## ZrSiO4(100) (I41/amd) deposited on ZnSnAs2(101) (I-42d)
r2SCAN+rVV10 results
interfacial work of separation: 0.54 J/m^2
shortest nearest-neighbor distance across the interface: 2.07 Å
potential step due to the interface dipole: -0.16 eV

## beta-Ga2O3 (space group C2/m), Cl on O's site next to S on O's site
HSE06 hybrid DFT results
metastable (4+/3+) charge transition level above the VBM: 0.36 eV
metastable (4+/3+) charge transition level below the CBM: 3.83 eV
metastable (3+/2+) charge transition level above the VBM: 1.89 eV
metastable (3+/2+) charge transition level below the CBM: 2.30 eV
metastable (2+/1+) charge transition level above the VBM: 0.79 eV
metastable (2+/1+) charge transition level below the CBM: 3.40 eV

## FeBiSr2O6 (space group No. 14)
r2SCAN+U results
remark: without LO-TO splitting
top zone-centre optical mode: 663 cm^-1

## lead metaantimonate (space group No. 162), bands: hse06, direction: fastest, kelvin: 300, field: 100, length: 50
ensemble Monte Carlo (on r2SCAN's valleys corrected by HSE06) results
electron peak velocity v_peak: 1.79 10⁷ cm/s
E-field to attain 90% of max. electron velocity: 400 kV/cm
electron vd (100 kV/cm): 0.66 10⁷ cm/s
mean electron energy ⟨E⟩ (F = 100 kV/cm): 0.051 eV
electron v_avg from x = 0 to 50 nm under an applied field of 100 kV/cm: 0.63 10⁷ cm/s
μe along the field (Monte Carlo): 77 cm²/Vs

## tetragonal silicon disulfide (space group No. 122), +1% uniaxial strain along [100], other dimensions held
HSE06 hybrid DFT results
calculated lowest direct bandgap: 4.397 eV

## Zr2GeO6 (space group No. 15), (001) slab
r2SCAN meta-GGA results
surface energy: 1.1 J/m^2

## CoV2O10P2 (space group No. 14)
r2SCAN+U results
largest phonon frequency in the Brillouin zone: 1218 cm^-1
highest zone-centre LO frequency: 1218 cm^-1
average phonon frequency: 481 cm^-1
Debye temperature from the mean lattice vibrational frequency: 923 K
max. phononic bandgap width: 149 cm^-1
zero-point energy (ZPE): 89.5 meV per atom

## MnCe3Na4Se8 (space group No. 166)
r2SCAN+rVV10 results
plasma energy ħω_p: 0.12 eV
square root of the mean-square Fermi velocity: 0.10 ×10⁵ m/s
ρ0 × λ: 453 ×10⁻¹⁶ Ω m²
minimum plasma energy ħω_p: 0.03 eV
Drude plasma energy (maximum over directions): 0.15 eV
ρλ product along the best axis: 317 ×10⁻¹⁶ Ω m²

## CuBa2O2Br (space group No. 166), electron transport
r2SCAN+SOC results
Seebeck coefficient at 600 K and a carrier concentration of 1e+18 cm⁻³: -696 uV/K
Seebeck coefficient at 600 K and a carrier concentration of 1e+19 cm⁻³: -497 uV/K
Seebeck coefficient at 600 K and a carrier concentration of 1e+20 cm⁻³: -302 uV/K
Seebeck coefficient at 600 K and a carrier concentration of 1e+21 cm⁻³: -122 uV/K

## NbW3S6Se2 (space group Imm2), As substituting for Se, 1 in 4
rVV10 results
density of states N(E) averaged over approximately EF ± 0.4 eV: 0.459 states/eV per atom

## HfBa3F10 (space group No. 63), potassium substitutional on barium (KBa), site 4c at 0 0.11 0.25, in the growth that favours it most
r2SCAN with HSE06 band edges results
remark: further charges may be stable
formation energy in the 0 charge state with the Fermi level at the valence band maximum: 0.26 eV
formation energy in the -1 charge state with the Fermi level at the valence band maximum: 2.83 eV

## Pr2Br5 (space group No. 11)
r2SCAN+rVV10 results
average self-force constant of Pr: 119 N/m
average self-force constant of Br: 66 N/m

## SnIn5Au3 (space group No. 44), (010) slab, 13.9 Å film
r2SCAN+SOC results
work function φ: 4.3 eV

## GaCaLiN2 (space group No. 14), electron transport
r2SCAN+SOC results
maximum PF/τ at 300 K: 11 ×10¹⁰ W/(m K² s)
maximum PF/τ at 600 K: 34 ×10¹⁰ W/(m K² s)
maximum PF/τ at 900 K: 57 ×10¹⁰ W/(m K² s)

## AlNi12P3 (space group No. 123), -1.6% biaxial strain in the (100) plane
HSE06 hybrid DFT results
volume per atom: 10 A^3/atom

## gold diantimonide (space group No. 225), on the lattice of AuAl2
AM05 results
density of states N(E) averaged over approximately EF ± 0.2 eV: 0.468 states/eV per atom
mean magnitude of the group velocity on the Fermi surface: 9.642 10⁵ m/s

## ordered Rb0.5K2.5P (space group No. 156)
r2SCAN-L results
remark: doubtful
orientationally averaged effective hole mass (harmonic average): 1.871 mₑ

## PdErAs (space group No. 216)
WC results
density of states N(E) averaged over approximately EF ± 0.2 eV: 5.894 states/eV per atom
mean magnitude of the group velocity on the Fermi surface: 0.351 10⁵ m/s
spin polarization around the Fermi energy: -95.38 %
maximum atom-resolved spin moment: 2.606 μ_B

## SnBaGe3O9 (space group No. 188)
r2SCAN+SOC results
hole-band spin splitting: 7 meV
spin splitting of the conduction band: 0.00 meV

## ammonium hexachloropalladate (space group No. 14)
r2SCAN+rVV10 results
effective electron mass along c*: 0.75 mₑ
electron effective mass along the a axis: 0.76 mₑ
electron effective mass along [010]: 0.76 mₑ

## ScAg/ZnO(000-1)
r2SCAN meta-GGA results
interface energy: -4.67 J/m^2

## P42/mnm TaO2(110) on P42/mnm TiO2(100)
r2SCAN+rVV10 with HSE06 band edges results
remark: this method failed a lab check: a barrier's change between two metals on one substrate
n-type barrier height: 0.47 eV
p-type barrier height: 2.90 eV

## In2ZnSr2 (space group No. 12)
r2SCAN meta-GGA results
shear elastic modulus: 20.2 GPa
elastic modulus (E): 51.0 GPa
Poisson's ratio (μ): 0.26
mass density: 5.14 g/cm3
bulk modulus under hydrostatic loading: 35.3 GPa
universal anisotropic index: 0.29

## hexagonal LaBr3 (space group P63/m)
revTPSS results
formation energy per atom: -2.1 eV/atom
experiment: formation enthalpy = -907.2 kJ/mol

## Sr2AgGe2Si (space group Fmmm)
r2SCAN meta-GGA results
volume per atom: 25 A^3/atom

## alpha-TeO2 (space group P41212)
r2SCAN meta-GGA results
remark: without LO-TO splitting
top zone-centre optical mode: 779 cm^-1
experiment: highest zone-centre phonon = 784 cm⁻¹ (alpha-TeO2 tetragonal, single crystal, polarized Raman)

## ordered InSe0.75S0.25 (space group No. 160), at 2 GPa
r2SCAN+D3(BJ) results
volumetric change: -5.868 %

## NaUF6 (space group R-3)
GGA-PBEsol results
volume per atom: 15 A^3/atom

## AlB2-type zirconium diboride, Al at infinite dilution
r2SCAN meta-GGA results
remark: it replaces Zr
solution energy at the solubility limit: 0.58 eV
solute misfit volume: -4.7 Å³ per solute atom

## rock salt dysprosium phosphide
r2SCAN meta-GGA results
interband imaginary permittivity ε″ at 0.5 eV: 0.83
interband imaginary permittivity ε″ at 0.75 eV: 3.2
interband imaginary permittivity ε″ at 1 eV: 10
interband imaginary permittivity ε″ at 1.25 eV: 11
interband imaginary permittivity ε″ at 1.5 eV: 12
interband imaginary permittivity ε″ at 2 eV: 9.8

## VSr2N3 (space group No. 15), missing vanadium atom (Va_V), in the growth that favours it most
r2SCAN with HSE06 band edges results
remark: further charges may be stable
formation energy in the -3 charge state with the Fermi level at the valence band maximum: 10.37 eV
formation energy in the -4 charge state with the Fermi level at the valence band maximum: 12.93 eV
formation energy in the -5 charge state with the Fermi level at the valence band maximum: 15.51 eV

## Rh2LaSi2 (space group No. 139)
PBEsol+DMFT results
calculated electronic band gap: 0.0 eV